V2Fe8C (space group Cmmm, #65) was studied in r²SCAN, where its density equals 7.30 g/cm³, its cohesive energy equals 4.99 eV/atom and its states at Fermi level equals 0.512 per eV per atom.
KB3O4F2 (space group P21) was studied in GGA-PBE, where its density equals 1.80 g/cm³ and its cohesive energy equals 6.05 eV/atom.
Within r²SCAN, GdZn2In (space group Pmma, #51) is found to have a density of 8.16 g/cm³, an energy above competing phases of 70 meV/atom, a cohesive energy of 2.73 eV/atom and a states at Fermi level of 0.36 per eV per atom.
CaMgZnAs2 (space group P3m1, #156) was studied in r²SCAN, where its density equals 4.23 g/cm³, its energy above competing phases equals -2 meV/atom and its cohesive energy equals 3.18 eV/atom.
Within r2SCAN+U, Ni5O8 (space group R-3m, #166) is found to have a density of 5.42 g/cm³ and a states at Fermi level of 0.31 per eV per atom.
BaSbH (space group P4/nmm) was studied in r2SCAN+rVV10, where its density equals 4.97 g/cm³, its cohesive energy equals 3.14 eV/atom and its states at Fermi level equals 0.168 per eV per atom.
LiMoN2 (space group R3m, #160) was studied in vdW-DF3-opt2, where its density equals 5.69 g/cm³, its energy above competing phases equals 30 meV/atom and its states at Fermi level equals 0.68 per eV per atom.
PrPt2Si2 (space group P4/nmm, #129) was studied in GGA-PBE, where its density equals 10.71 g/cm³, its energy above competing phases equals -97 meV/atom and its states at Fermi level equals 0.51 per eV per atom.
Within GGA-PBEsol, LaIn3 (space group Pm-3m) is found to have a density of 7.714 g/cm³, a mean distance to the nearest neighbour of 3.326 Å, a lattice constant a of 4.703 Å and a mean distance from the La site to its 12 nearest neighbours of 3.326 Å. Experiment gives it a = 4.739 Å.
Within r²SCAN, Ti3TaC4 (space group I4/mmm, #139) is found to have a density of 7.44 g/cm³, an energy above competing phases of -3 meV/atom, a cohesive energy of 7.53 eV/atom and a states at Fermi level of 0.22 per eV per atom.
Within r2SCAN+rVV10, CsAlGeSe4 (space group I-4, #82) is found to have a density of 4.16 g/cm³, an energy above competing phases of -22 meV/atom and a cohesive energy of 3.71 eV/atom.
GdYAu (space group Pnma) was studied in r²SCAN, where its density equals 9.16 g/cm³, its cohesive energy equals 4.51 eV/atom and its states at Fermi level equals 0.708 per eV per atom.
In2TaMoS4 (space group P-6m2, #187) was studied in rev-vdW-DF2, where its density equals 6.27 g/cm³, its energy above competing phases equals 23 meV/atom and its states at Fermi level equals 0.22 per eV per atom.
NaCr2F6 (space group P-1, #2) was studied in r2SCAN+U, where its density equals 3.11 g/cm³ and its energy above competing phases equals 33 meV/atom.
CsGeIBr2 (space group P3_1, #144) was studied in r2SCAN+rVV10, where its density equals 4.35 g/cm³, its energy above competing phases equals 5 meV/atom and its cohesive energy equals 2.98 eV/atom.
Within r2SCAN+rVV10, RaAg2SnTe4 (space group C222_1, #20) is found to have a density of 6.40 g/cm³, an energy above competing phases of 26 meV/atom and a cohesive energy of 3.30 eV/atom.